Calculated properties

crystal	space group	case	measured	method	remark	computed bandgap [eV]
Zn2SnO4	Cmmm	-	-	HSE06	-	2.5
HgTl₂S₄	I4̄	-	-	an optimally tuned hybrid with spin-orbit coupling	-	1.1
FeCa₄N₄	Ibca	-	-	r²SCAN	-	1.1
Cs₄H₂IBr	P2/m	-	-	r2SCAN+rVV10	-	3.2
MgTi₂P₃O₁₂	R3̄c	-	-	HSE06	-	0.5
In₇PAs₆	R3m	uniaxially strained by +2% along [112̄0]	-	HSE06	-	0.4
CmHAt₂	P6₃/mmc	-	-	r2SCAN+rVV10	-	2.5
stannite Cu2ZnSiTe4	I-42m	-	band gap = 1.47 eV (tetragonal)	DD-r2SCANH with spin-orbit coupling	-	0.8
Sn₄SSe₂Te	P2/m	using the Pb₄SSe₂Te cell parameters	-	r²SCAN	-	0.0
ordered In₀.₈Ga₀.₂N	I4/m	+1.6% [100] uniaxial strain, lateral dimensions fixed	In0.8Ga0.2N (alloy, P63mc): band gap = 0.98 eV (film, 10 K, photoluminescence)	HSE06	-	1.1
Ta₂Ca₂O₇	C2/m	-	-	M05-2X	-	9.4
InAg₅Ca₁₂	Immm	-	-	r²SCAN	-	0.0
chalcopyrite In₀.₅Ga₀.₅P	-	-	In0.5Ga0.5P (alloy, F-43m): band gap = 1.9 eV (295 K)	HSE06 with spin-orbit coupling	-	1.9
Zn₂ZrLaSb₂	P3̄m1	-	-	HSE06	-	0.0
Ni₉Zr₂Y	R3̄m	-	-	HSE06	-	0.0
Zn₃Cd₂MgS₆	P3m1	+2% biaxial strain parallel to (112̄0)	-	evGW@r2SCAN	-	2.8
WO₃	Pbcn	-	WO3 (P21/c): band gap = 2.8 eV (approximate)	HSE06	-	2.8
W₃SeS	Cmcm	-	-	HISS	-	0.0
FeTl₃I₅	Ibam	-	-	r2SCAN+U+rVV10	-	2.2
C₁₂H₁₂N₂S₂	P2₁	-	-	HSE06	-	3.7
CdCu₂GeS₃Se	Cm	-	-	HSE06	-	1.5
C15H10O2	P-1	-	-	HSE06	-	2.7
PdCuSn4	I4/mcm	-	-	r²SCAN	-	0.0
DyVO4	I41/amd	on the r2SCAN structure	band gap = 3.65 eV (powder, diffuse reflectance)	r2SCAN0	4f levels left out	5.5